| Compound | Space group | System | Method | Remark | Result | measured |
|---|---|---|---|---|---|---|
| TeSe$_3$O | P1 | - | HSE06 with spin–orbit coupling | - | intrinsic carrier density at 900 K 5.3e+15 cm⁻³ | - |
| NbRbCsI$_6$ | C2 | - | HSE06 hybrid DFT | - | largest absolute integrated magnetization in any Nb atomic sphere 0.79 Bohr magnetons | - |
| FeCu$_2$Na$_3$O$_6$(10$\bar{1}$) surface | C2/m | - | r2SCAN+U | - | specific surface energy 0.71 J/m2 | - |
| ZrMg$_2$ | I4/mmm | - | r2SCAN meta-GGA | - | net spin moment 0.00 μB/atom | - |
| wolframite-type MoNiO$_4$ | - | - | r2SCAN meta-GGA | not the ground state | computed VBM–CBM gap 1.33 eV | band gap 1.7 eV (polycrystal, 295 K, optical reflectance edge) |
| CuGd$_2$RbSe$_4$ | Cmcm | - | HSE06 hybrid DFT | - | electronic contribution to the dielectric constant 6.14; refr. index 2.48; n$_{max}$ − n$_{min}$ 0.173; sub-bandgap reflectance 0.181; optical polarizability 31.9 Å³ per formula unit | - |
| C$_{16}$H$_{16}$N$_4$OS | P$\bar{1}$ | - | r2SCAN+rVV10 shifted to the HSE06 gap | - | refractive index n for 589 nm light polarised at 35° to the c axis 1.73; principal refractive index at 589 nm (39° from b) 1.83; real part of the refractive index at 589 nm with the electric field 36° off the a axis 2.23 | - |
| TiCdBr$_6$ | R$\bar{3}$ | - | SevenNet-l3i5 (machine-learned potential) | - | softest optical mode frequency at q = 0 (negative if unstable) 24.42 1/cm | - |
| tetragonal MoO$_2$(100) on Hf(0001), lattice match 3 | - | - | r2SCAN+rVV10 | - | interface separation energy 4.07 J/m2; shortest film–substrate distance 2.06 Å; work function difference (MoO$_2$ minus Hf) 1.56 eV | - |
| La$_{10}$OSe$_{14}$ | I4$_1$/acd | - | vdW-DF-cx | - | formation energy -2.20 eV/atom | - |
| Pt$_2$V$_3$Ta$_3$ | R32 | - | r2SCAN meta-GGA | - | electronic density of states N(E$_F$) with SO coupling 0.79 per eV per atom; cohesive energy with SOC 6.33 eV/atom | - |
| Y3Mg2Au4 | Amm2 | - | r2SCAN meta-GGA | - | B$_0$ 86 GPa | - |
| Ga7AlP8 | F-43m | - | r2SCAN meta-GGA | - | VBM shift per unit temperature at 300 K excluding lattice expansion 0.13 meV/K; zero-point shift ΔE$_{VBM}$ without lattice expansion 34 meV; phonon-induced shift of the valence band top at T = 300 K in a fixed cell 60 meV | - |
| FrSeO$_2$F | P2$_1$/m | - | r2SCAN with spin–orbit coupling | - | VB spin splitting 0.00 meV; VB spin-splitting coefficient α 0.00 eV Å; spin splitting of the conduction band 0.00 meV; CB spin-splitting coefficient α 0.00 eV Å | - |
| Pb$_5$Sn$_3$O$_{12}$ | P1 | - | DFT (PBEsol) | - | softest optical mode frequency at q = 0 (negative if unstable) 42.79 1/cm | - |
| KHoS$_2$(10$\bar{1}$1) on top of Si(100) | - | - | r2SCAN+rVV10 with HSE06 band edges | 4f levels left out | VBM of KHoS$_2$ relative to Si -1.84 eV | - |
| Ir$_6$WTa | P4/mmm | - | DFT-LDA | - | DOS near E$_F$ (about ±0.2 eV) 0.418 states/eV per atom | - |
| MgLa$_2$S$_4$ | Pnma | at 600 kelvin | r2SCAN+rVV10 | - | lattice thermal conductivity along the a axis within a single 100 nm grain 0.75 W/(m·K); lattice thermal conductivity κ$_L$ of an individual 100 nm crystallite along the b axis 1.3 W/(m·K); lattice thermal conductivity κ$_L$ of an individual 100 nm crystallite along the c axis 0.99 W/(m·K) | - |
| BiRb$_3$Br$_6$ | Pnma | - | r2SCAN+rVV10 | - | NN Bi–Br separation 2.83 Å; NN Rb–Br separation 3.27 Å | - |
| Zn$_4$Sc$_3$Si$_2$ | P$\bar{6}$2m | - | r2SCAN meta-GGA | - | NN Zn–Si separation 2.50 Å; Zn–Zn nearest-neighbor distance 2.57 Å; NN Sc–Zn separation 2.79 Å | - |
| CsYbI3 | Pnma | - | r2SCAN+rVV10 | - | Cs 5p orbital occupancy per atom 6.0; Cs 5p-band center vs. VBM (occupied states) -10.24 eV; Yb 5d orbital occupancy per atom 1.5; Yb 4f orbital occupancy per atom 14; Yb 4f-band center vs. VBM (occupied states) -0.07 eV; I 5p orbital occupancy per atom 5.4 | - |
| Li3LaBi2 | P-3m1 | - | r2SCAN meta-GGA | - | rms atomic displacement of lithium per Cartesian direction at 0 K 0.100 Å; rms atomic displacement of lanthanum per Cartesian direction at 0 K 0.038 Å; rms atomic displacement of bismuth per Cartesian direction at 0 K 0.036 Å | - |
| ordered Zr$_{0.5}$Ti$_{1.5}$N | Amm2 | neutral nitrogen-site vacancy (V$_{\mathrm{N}}$) (next to 5 Ti and 1 Zr), 24-atom simulation cell | r2SCAN meta-GGA | - | DOS near E$_F$ (about ±0.4 eV) 0.578 states/eV per atom | - |
| MnAg$_4$O$_3$S | P$\bar{1}$ | - | r2SCAN+rVV10 | - | D$_{calc}$ 7.26 g/cm^3; energy relative to competing phases 84 meV atom⁻¹; cohesive energy E$_c$ 3.96 eV/atom; electronic density of states at the Fermi level N(E$_F$) 0.12 per eV per atom | - |